Simulation summary

PET-OMAD-S (machine-learned potential) run on rock-salt ZrC in Fm-3m, -3% biaxial strain in the (110) plane finished: E(ε) − E(0) = 34.10 meV/atom, average in-plane stress (tensile positive) = -15.20 GPa
r²SCAN run on Y4PdPSe2 in P2/m, No. 10 finished: optical absorption per unit volume of a small spherical particle in water between 400 and 700 nm = 15 μm²/μm³, optical absorption per unit volume of a small spherical particle in water between 700 and 1350 nm = 15 μm²/μm³
r²SCAN+D3(BJ) run on Ag5In4 in P-1 finished: mean atomic volume = 20 Å3/atom
r²SCAN run on SrPtPuO6 in P-31c finished: volume magnetization μ_0M = 0.17 T
r²SCAN run on Rb2Ga2O(OH)6 in Aea2, No. 41 finished: r2SCAN gap without SOC = 4.51 eV
r²SCAN run on Y6ScS8 in Fm-3m, No. 225 finished: Y 4d contribution to N(E_F) in states per eV per Y atom = 0.57, Sc 3d contribution to N(E_F) in states per eV per Sc atom = 1.12, S 3p contribution to N(E_F) in states per eV per S atom = 0.060
r²SCAN+rVV10 run on Cr(110) on N-ended TaN(10−12) (tungsten carbide structure) finished: work of separation = 3.33 J m-2, effective work of adhesion min(W_sep, 2γ_metal) = 3.33 J m-2, wetting angle = 86.4 degrees, interlayer distance at the interface = 1.34 Å
the Boltzmann equation for a metal (r²SCAN, scaled by Ziman's formula, with PBEsol's spin-orbit correction) run on Sc3SnO in P4/mbm finished: ρ_ph(77 K) from Ziman's formula (r2SCAN, with any SOC correction) = 9.05 μΩ cm
HSE06, intrinsic part, bands filled at 300 K run on Ba2Pt2PbGe in P2_1, No. 4 finished: spin-Hall conductivity (SHC) at the HSE06 level = 150 ħ/e S/cm, HSE06 intrinsic SHC for a spin current polarized along its flow direction = 114 ħ/e S/cm
r²SCAN+rVV10 run on Mg2SnPBr3 in P-3m1, No. 164 finished: mean atomic volume = 25 Å3/atom
r²SCAN run on Li2La2O2TeSe in P4mm, No. 99 finished: computed energy band gap = 2.8 eV
r²SCAN+U run on Li3Mn4PaO12 in Im-3, No. 204 finished: average Bader charge of Li = 0.91 e, average Bader charge of Mn = 2.02 e, average Bader charge of Pa = 2.94 e, average Bader charge of O = -1.15 e
HSE06+D3 run on neon (Ne) in Fm-3m, No. 225 (remark: doubtful: the pseudopotential, basis or grid may have caused an error) finished: computed energy band gap = 14.7 eV; vs experiment: Ne (Fm-3m): band gap 21.58 eV (at an unstated temperature, by optical transmission, on a film)
MS2 run on RuPtGaGe in F-43m, No. 216 finished: computed energy band gap = 0.0 eV
r²SCAN with HSE06 band edges run on Ba(NO3)Cl in Pnma, No. 62, interstitial oxygen (remark: further charges may be stable) finished: zero-phonon line energy E_ZPL for capture of an electron by the defect with charge +1 = 3.71 eV, lattice relaxation energy for electron capture by the +1 charge state = 1.02 eV, average phonon energy ⟨ħω⟩ for electron trapping at a defect of charge +1 = 42 meV, lower-bound estimate of the Huang–Rhys parameter S for electron trapping in charge state +1 = 24.1, classical barrier for nonradiative electron capture in the +1 charge state = 1.77 eV, photoluminescence peak energy for radiative recombination of a conduction-band electron with the defect in charge state +1 = 2.69 eV
r²SCAN run on Li5NBr2 in Immm, No. 71 finished: N 2p orbital occupancy per atom = 5.0, centre of gravity of the occupied N 2p states with respect to the top of the valence band = -0.23 eV, Br 4p orbital occupancy per atom = 5.7, centre of gravity of the occupied Br 4p states with respect to the top of the valence band = -3.78 eV
r²SCAN run on Sr2Zn3 in Cmce, No. 64 finished: Sr-site V_zz = -3.13 ×10²¹ V/m², quadrupole asymmetry parameter for strontium = 0.86, magnitude of the Sr quadrupole coupling constant = 23.1 MHz, frequency of the uppermost Sr NQR line = 3.61 MHz
r²SCAN run on Ni2Rh4IrPt in P4/mmm, No. 123 finished: compression modulus = 253 GPa
HSE run on MgIn2Ga9 in P4/mmm, neutral In vacancy, 24-atom cell finished: average DOS within approximately ±0.4 eV of the Fermi level = 0.345 states/eV per atom
GGA-PBEsol run on RbKGeF6 in P312, No. 149 finished: elastic constant C33 = 17.85 GPa, elastic constant C44 = 8.19 GPa, Poisson's ratio (Voigt–Reuss–Hill average) = 0.318, longitudinal wave velocity of the polycrystalline aggregate = 3.176 km/s, polycrystalline transverse sound velocity = 1.642 km/s, Debye temperature (elastic) = 204.8 K
r²SCAN run on K2NaLiZn2O4 in Cm, No. 8 finished: conduction-band effective mass = 0.36 m0
HSE06 with spin–orbit coupling run on aluminium monoxycarbide (Al2CO) in R-3m, No. 166 finished: intrinsic a-axis thermopower at 900 K = -184 uV/K, thermoelectric power of the undoped crystal parallel to the c axis at 900 K = -1062 uV/K
r²SCAN+D3(BJ)-ATM run on Pd5Sn2 in Ibam, No. 72 finished: mean atomic volume = 17 Å3/atom
r²SCAN+U run on In2GaVO6 in R3, No. 146 (remark: without LO-TO splitting) finished: top zone-centre optical mode = 656 cm-1
r²SCAN+rVV10 run on NiMnSe4 in P2/m, No. 10 finished: elastic stiffness C44 = 43.7 GPa, elastic stiffness C55 = 11.5 GPa, elastic stiffness C66 = 11.1 GPa, elastic stiffness C15 = 0.3 GPa, elastic stiffness C25 = -9.1 GPa, elastic stiffness C35 = 8.5 GPa
HSE run on EuO2 in C2/m, No. 12 finished: computed energy band gap = 3.3 eV
r²SCAN run on Ba2Mg4InGe3 in P-4m2, No. 115 finished: optical absorption per unit volume of a small spherical particle in water between 400 and 700 nm = 11 μm²/μm³, optical absorption per unit volume of a small spherical particle in water between 700 and 1350 nm = 8.4 μm²/μm³
PET-MAD-S 1.6 (machine-learned potential) run on Al6PAs2Sb3 in Cm, No. 8 finished: compression modulus = 60 GPa
r²SCAN run on Sr2Ni2Au in Immm, No. 71 finished: magnitude of the Ni quadrupole coupling constant = 11.4 MHz, frequency of the uppermost Ni NQR line = 5.72 MHz
r²SCAN run on gadolinium metaborate (GdB3O6) in R3, No. 146 finished: compression modulus = 181 GPa
r²SCAN run on Cu3In2GaSe6 in C2, No. 5 finished: magnetic moment per atom = 0.0 μ_B/atom
HSEsol run on CuHgMn2O6 in P-1, No. 2 finished: formation energy per atom = -1.2 eV per atom